DFT results

Formula	Space group	Method	Result	observed
Bi1 O5 Sr2 Zn1	No. 36	r2SCAN	shear modulus 47.6 GPa; Young's modulus 123 GPa; Poisson ratio 0.30; density 6.77 g/cm³; hydrostatic bulk modulus 96.9 GPa; universal anisotropy index 0.49	-
Ag3CuF7	Cm	r2SCAN	shear modulus 16.0 GPa; Young's modulus 44.4 GPa; Poisson ratio 0.38; density 5.82 g/cm³; hydrostatic bulk modulus 59.3 GPa	-
Ag2 K1 P1 S4	No. 121	r2SCAN	shear modulus 14.9 GPa; Young's modulus 39.9 GPa; Poisson ratio 0.34; density 3.79 g/cm³; hydrostatic bulk modulus 38.0 GPa; universal anisotropy index 1.1	-
Ca1 Hf1 Ir2	No. 123	r2SCAN	shear modulus 66.2 GPa; Young's modulus 171 GPa; Poisson ratio 0.29; density 13.5 g/cm³; hydrostatic bulk modulus 135 GPa; universal anisotropy index 0.04	-
trimagnesium diantimonide (Mg$_{3}$Sb$_{2}$)	No. 167	r2SCAN+rVV10	shear modulus 21.9 GPa; Young's modulus 55.6 GPa; Poisson ratio 0.27; density 3.87 g/cm³; hydrostatic bulk modulus 37.2 GPa; universal anisotropy index 0.69	Mg3Sb2 (P-3m1): shear modulus 15.7 GPa (resonant ultrasound spectroscopy), Young's modulus 41 GPa (approximate value), density 3.99 g/cm³, bulk modulus 36.4 GPa (resonant ultrasound spectroscopy)
Bi6 O8 S1	No. 148	r2SCAN	shear modulus 22 GPa; Young's modulus 47 GPa	-
Mn4Rh3Te4	R3m	r2SCAN	shear modulus 28 GPa; Young's modulus 75 GPa	-
Mn3 Pd12 Ti1	No. 123	r2SCAN	shear modulus 62.2 GPa; Young's modulus 166 GPa; Poisson ratio 0.34; density 10.4 g/cm³; hydrostatic bulk modulus 169 GPa; universal anisotropy index 1.2	-